Computed values

* Ag1 P1 Se1 Te1 [R3m]: DFT-LDA (remark: doubtful: it includes the strain energy of another functional's geometry) ΔHf 0.2 eV per atom
* Cu2 Ga1 Ni9 [P4/mmm]: r2SCAN meta-GGA single-crystal elastic constant C11 265 GPa, single-crystal elastic constant C12 174 GPa, single-crystal elastic constant C13 174 GPa, single-crystal elastic constant C33 265 GPa, single-crystal elastic constant C44 125 GPa, single-crystal elastic constant C66 128 GPa
* CuAu-ordered GaAlN2 [P-4m2], at 3 GPa: GGA-PBEsol (remark: without LO-TO splitting) maximum zone-center phonon frequency (no LO-TO splitting) 699 cm⁻¹
* Al2 As1 P1 [R3m], Al_P (q = 0) center (site 2 of 4), 48-atom cell: HSE06 hybrid DFT (remark: doubtful: the moment doesn't fit the electron count, so bands are partly filled on this k-mesh) calculated maximum gap around the Fermi energy 0.569 eV, calculated HOMO-LUMO energy gap ΔEHL 0.000 eV, net spin magnetic moment per cell 1 Bohr magnetons, largest local magnetic moment (spin contribution) 0.086 Bohr magnetons
* Na6Pb3P4S16 [R3m]: r2SCAN meta-GGA maximum e33 over all directions 0.42 C/m², highest longitudinal piezoelectric charge constant d 9.3 pC/N, maximum shear piezoelectric coefficient d 15.6 pC/N, hydrostatic d coefficient magnitude 15.4 pC/N, piezoelectric voltage constant g33 maximized over crystal orientation 75.0 mV m/N, max. thickness-mode k² 4.3 %
* Ta2ZnAl [Amm2], +2% biaxial strain in the (001) plane: PET-MAD-S 1.6 (machine-learned potential) lowest zone-center optical phonon frequency (negative if imaginary) 78.91 cm⁻¹
* wurtzite CdSe, on the r2SCAN+rVV10 structure: HSE06 hybrid DFT calculated direct gap Eg^dir 1.58 eV [experiment: band gap 1.74 eV (hexagonal)]
* ZrVGe [P4/nmm]: r2SCAN meta-GGA reflectivity at 450 nm 54 %, reflectivity at 550 nm 53 %, reflectivity at 633 nm 54 %, reflectivity at 650 nm 54 %
* Cs3 Na1 Te4 [Immm]: vdW-DF-cx (remark: doubtful: the gap is so narrow that the bands may be inverted) mh* (harmonic average over directions) 1.012 m₀
* In6 Mg5 Sr1, (010) film, about 7 Å thick ({110} on the underlying tetragonal axes), with Sn for the outermost In: GGA-PBEsol nearest-neighbor distance averaged over all atoms 3.124 Å, thickness t measured between outermost atomic centres 5.047 Å, shortest interatomic distance between a substituted site and the remainder of the film 3.039 Å
* alpha-cristobalite GeO2 [P41212]: r2SCAN meta-GGA EFG tensor eigenvalue Vzz for Ge -2.08 ×10²¹ V/m², Ge-site field-gradient asymmetry parameter 0.14, Ge NQCC (absolute value) 9.83 MHz, highest Ge NQR frequency 1.64 MHz, EFG tensor eigenvalue Vzz for O 12.2 ×10²¹ V/m², O-site field-gradient asymmetry parameter 0.58
* MnGa2PuO8 [Cmmm]: r²SCAN shifted to the HSE06 gap long-wavelength refractive index 2.53, electronic dielectric constant 6.38, RI at 589 nm 2.86, birefringence Δn at long wavelengths 0.413, birefringence Δn at 589 nm 0.588, threshold energy for direct absorption of 1 per micrometer 2.11 eV
* N6 Pu1 Th3 [P-1]: r2SCAN meta-GGA volume per atom 17 Å³/atom
* Al2 Ba1 O6 Sn1 [R-3]: HSE06 hybrid DFT me* 0.46 m₀
* Mg2CaZnO4 [Pmm2]: rigid-ion Morse (force field) volume per atom 11 Å³/atom
* Ca2 S1 Se1 [R-3m]: r2SCAN meta-GGA calcium phonon band centre 180 cm⁻¹, selenium phonon band centre 133 cm⁻¹, sulfur phonon band centre 207 cm⁻¹
* Mg1 Se4 Y2 [I-42d]: r2SCAN meta-GGA energy spacing of the two uppermost valence bands 0.25 eV
* Al2 Pd4 Sc3 [P-3m1]: r2SCAN meta-GGA Sc 3d projected DOS at the Fermi level (states/eV per Sc atom) 0.79, Pd 4d projected DOS at the Fermi level (states/eV per Pd atom) 0.27, Al 3p projected DOS at the Fermi level (states/eV per Al atom) 0.59
* Ba2 Hf1 S6 Zr1 [Fm-3m], electrons: HSE06 + spin-orbit coupling Seebeck coefficient α for a doping density of 1e+18/cm³ at 300 K -456 μV K⁻¹, Seebeck coefficient α for a doping density of 1e+19/cm³ at 300 K -266 μV K⁻¹, Seebeck coefficient α for a doping density of 1e+20/cm³ at 300 K -118 μV K⁻¹, Seebeck coefficient α for a doping density of 1e+21/cm³ at 300 K -35 μV K⁻¹
* Al4 La1 Rh2 Sr1 [Amm2]: r2SCAN meta-GGA La NQCC (absolute value) 49.3 MHz, highest La NQR frequency 10.1 MHz
* Zr2CdIn3 [Cmmm]: r²SCAN+rVV10 W_adh with GaN(10−10) (DFT, r²SCAN+rVV10) 2.28 J/m², excess energy per unit area of the interface with GaN(10−10) (r²SCAN with rVV10 nonlocal correlation) 1.13 J/m², wetting ratio with the (10−10) surface of GaN calculated using r2SCAN with rVV10 nonlocal correlation 0.86
* Fe1 Mg1 Ni1 O9 P2 [Pnma]: r²SCAN+U formation energy relative to the convex hull 89 meV per atom, ρ_calc 3.71 g/cm³
* O8 W2 Zr1 [P213], on the r2SCAN structure: G0W0 from PBE calculated energy band gap 5.8 eV [experiment: band gap 4.0 eV]
* Sc4CSeS2 [Fmmm]: GGA-PBEsol volume per atom 17 Å³/atom
* RbTlSiS3 [C2/m]: r²SCAN+rVV10 G 8.2 GPa, modulus of elasticity in tension 21.8 GPa, Poisson ratio 0.33, ρ_calc 4.14 g/cm³, B 20.1 GPa, universal anisotropy factor AU 7.1
* Al2 Au3 In1 Pd3 [P-62m]: r2SCAN meta-GGA calculated energy band gap 0.0 eV
* BaSnxGe1−xO3 (x = 0.75)–SrxCa1−xHfO3 (x = 0.5) heterointerface on a (001) KTaO3 substrate: a dielectric-dependent hybrid + spin-orbit coupling Ev(BaSn0.75Ge0.25O3) - Ev(Sr0.5Ca0.5HfO3) 0.005 eV, calculated energy gap of BaSn0.75Ge0.25O3 2.971 eV, calculated energy gap of Sr0.5Ca0.5HfO3 6.439 eV
* I3 Rb1 V1 [P63cm]: r²SCAN+U+rVV10 effective hole mass parallel to the ab plane 18 m₀, hole effective mass along c 2.3 m₀
* Ge2 P1 Pd6 [P-62m]: r2SCAN meta-GGA ΔHf -0.5 eV per atom
* Mn4NiC2As [P-6m2]: HSE06 hybrid DFT magnetic moment per atom 1.8 μ_B/atom
* Ca1 Pd3 Sb2 [C2/m]: r2SCAN meta-GGA plasma energy 3.83 eV, vF,rms 5.29 ×10⁵ m/s, ρλ 18.7 ×10⁻¹⁶ Ω m², minimum plasma frequency 2.95 eV, maximum plasma energy ħω_p 4.56 eV, resistivity scaling figure of merit ρλ for the best axis 12.8 ×10⁻¹⁶ Ω m²
* Cr2 Cu1 Fe1 O7 [P1]: r²SCAN+U EFG tensor eigenvalue Vzz for Cu -15.6 ×10²¹ V/m², Cu-site field-gradient asymmetry parameter 0.52, Cu NQCC (absolute value) 83.1 MHz, highest Cu NQR frequency 43.4 MHz, EFG tensor eigenvalue Vzz for Fe -4.39 ×10²¹ V/m², Fe-site field-gradient asymmetry parameter 0.64